Mn<sub>3</sub>Sn(PO<sub>4</sub>)<sub>6</sub> in P1 by HSE06 -> calculated band-gap energy 0.8 eV
InGa<sub>2</sub>B<sub>2</sub>P<sub>5</sub> in R3m, (11-20) surface, 5.4 Å film by r²SCAN (remark: doubtful: the cells may differ in a second way, such as a distortion that only some of them made, so their differences needn't come from the stated change) -> calculated band-gap energy 0.2 eV
rock-salt vanadium nitride in Fm-3m by HSE06 -> calculated band-gap energy 0.0 eV; vs experiment: band gap 0 eV (NaCl type, a metal, no gap)
Sr<sub>5</sub>MgO<sub>6</sub> in C2/m by LDA (VWN) -> calculated band-gap energy 3.3 eV
BaCaAgF7 in P21/c by HSE06 -> calculated band-gap energy 2.8 eV
C<sub>12</sub>H<sub>14</sub>N<sub>2</sub>NiO<sub>4</sub> in C2/c by HSE06 -> calculated band-gap energy 3.9 eV
C<sub>10</sub>H<sub>7</sub>F<sub>2</sub>N<sub>3</sub>O in P-1 by HSE06 -> calculated band-gap energy 4.2 eV
Zr<sub>2</sub>ZnN in Cmcm by SG4 -> calculated band-gap energy 0.0 eV
indium sulfide bromide (InSBr) in P2<sub>1</sub>/c by HSE06 -> calculated band-gap energy 3.2 eV
alpha-germanium monosulfide by optB88-vdW -> calculated band-gap energy 1.3 eV; vs experiment: band gap 1.8 eV (300 K)
MnFe<sub>2</sub>PdNi<sub>2</sub> in P4mm by PBEsol+SOC -> calculated band-gap energy 0.0 eV
MgPt<sub>2</sub>Au in I4/mmm by r²SCAN -> calculated band-gap energy 0.0 eV
Au<sub>2</sub>WS<sub>4</sub> in I-42m by optB88-vdW -> calculated band-gap energy 0.7 eV
Cu3SbSe3 in Pnma by PBE0 -> calculated band-gap energy 2.2 eV; vs experiment: band gap 0.95 eV (powder, 295 K, optical absorption edge)
GeSi<sub>2</sub>Te<sub>4</sub>SeS in I2<sub>1</sub>2<sub>1</sub>2<sub>1</sub> by HSE06 -> calculated band-gap energy 1.7 eV
ordered BeSe<sub>0.8</sub>S<sub>0.2</sub> in P-4m2 by HSE06 -> calculated band-gap energy 3.2 eV
Sc2Zr2BiAs in I4mm by r²SCAN -> calculated band-gap energy 0.0 eV
Ag<sub>10</sub>PtAu in Fmmm, -1.5% biaxial strain in the (100) plane by HSE06 -> calculated band-gap energy 0.0 eV
NaTlFe2Se4 in C2 by HSE06 -> calculated band-gap energy 1.6 eV
barium disulfide (BaS<sub>2</sub>) in C2/c by HSE06 -> calculated band-gap energy 2.7 eV; vs experiment: BaS2 (C2/c): band gap 2.7 eV (film, 295 K, optical transmission)
MgZrSe<sub>2</sub> in P6<sub>3</sub>/mmc, (11-20) surface, 9.3 Å film by HSE06 (remark: doubtful: the gap is so narrow that the bands may be crossed or inverted) -> calculated band-gap energy 0.1 eV
MgSiPAs in Cc, (010) surface, 16.5 Å film by HISS -> calculated band-gap energy 1.9 eV
Ca<sub>3</sub>SnI<sub>2</sub> in P-3m1 by TASK -> calculated band-gap energy 0.0 eV
Ba<sub>3</sub>ZnSe<sub>4</sub> in R-3c, +0.8% uniaxial strain along [0001] by GW (G0W0@HSE06) -> calculated band-gap energy 3.1 eV